Simulation summary

When cubic Hf6PtSn in Pm-3 is calculated with HSEsol, the density of states within about 0.4 eV of the Fermi level is 0.662 states/eV per atom.
When monoclinic Ca5NbO6 in C2/m is calculated with WC, the density of states within about 0.4 eV of the Fermi level is 0.493 states/eV per atom.
We ran revTPSS on monoclinic ScIn2SiS2 in C2/c and found that its density of states within about 0.4 eV of the Fermi level is 0.258 states/eV per atom.
When trigonal Ti3NbAl2N2 in P3m1 is calculated with N12, the density of states within about 0.4 eV of the Fermi level is 0.459 states/eV per atom.
We ran rVV10 on hexagonal ordered VSe1.5Te0.5 in P-6m2 and found that its density of states within about 0.4 eV of the Fermi level is 0.536 states/eV per atom, its spin polarisation near the Fermi level is -24.70 %, its shear modulus (Hill average) is 17.00 GPa, its Young's modulus (Hill average) is 44.51 GPa, its elastic constant C11 is 97.75 GPa and its elastic constant C12 is 45.11 GPa.
When a neutral selenium vacancy (site 2 of 2) in trigonal Pt3S2Se2Te2 in P3m1 (36 atoms/cell) is calculated with r²SCAN+rVV10 (remark: doubtful), the density of states within about 0.4 eV of the Fermi level is 0.289 states/eV per atom.
We ran r²SCAN+rVV10 on a rhodium-for-cobalt substitution (6-fold site) in hexagonal Co2Al5 in P63/mmc (1 out of 8) (remark: doubtful: the average over energy may be far from the value at the Fermi level itself, and can even change the other way) and found that its density of states within about 0.4 eV of the Fermi level is 0.242 states/eV per atom.
We ran r2SCAN on SiGe5C4 in Cm and found that its density of states within about 0.4 eV of the Fermi level is 0.082 states/eV per atom and its energy of mixing from Ge3C2 and Si3C2 in the Imm2 structure is -19.72 meV/atom.
We ran HSEsol on tetragonal Ti2Ni2Ga in P4/mbm and found that its density of states within about 0.4 eV of the Fermi level is 0.399 states/eV per atom.
When a nitrogen-for-oxygen substitution in cubic Hf3ZrO in Pm-3m (12.5% N doping) is calculated with HSE12, the density of states within about 0.4 eV of the Fermi level is 0.490 states/eV per atom.
When a neutral calcium interstitial in tetragonal Ca2AgGa3Al4 in P-4m2 (30 atoms/cell) is calculated with LDA, the density of states within about 0.4 eV of the Fermi level is 0.308 states/eV per atom.
When tetragonal Ba2Sr2Zn4Si3Ge in I4mm is calculated with r2SCAN (remark: doubtful), the density of states within about 0.4 eV of the Fermi level is 0.171 states/eV per atom.
We ran LDA on Ge substituting for As in Nb3AsTe3 in P63/m (1 in 6) and found that its density of states within about 0.4 eV of the Fermi level is 0.460 states/eV per atom.
When MnCoGe in Pnma is calculated with LDA, the density of states within about 0.4 eV of the Fermi level is 0.690 states/eV per atom, the spin polarisation near the Fermi level is -23.54 % and the largest spin moment on one atom is 2.942 μB. In experiments on it, the ordered moment is 3.54 μB (for Mn, 1.2 K, neutron powder diffraction).
We ran LAK on orthorhombic MoCr5AlGa in Pmm2 ((1+1) SL) and found that its density of states within about 0.4 eV of the Fermi level is 0.623 states/eV per atom.
When monoclinic PtSTe in Pm is calculated with LDA, the density of states within about 0.4 eV of the Fermi level is 0.347 states/eV per atom.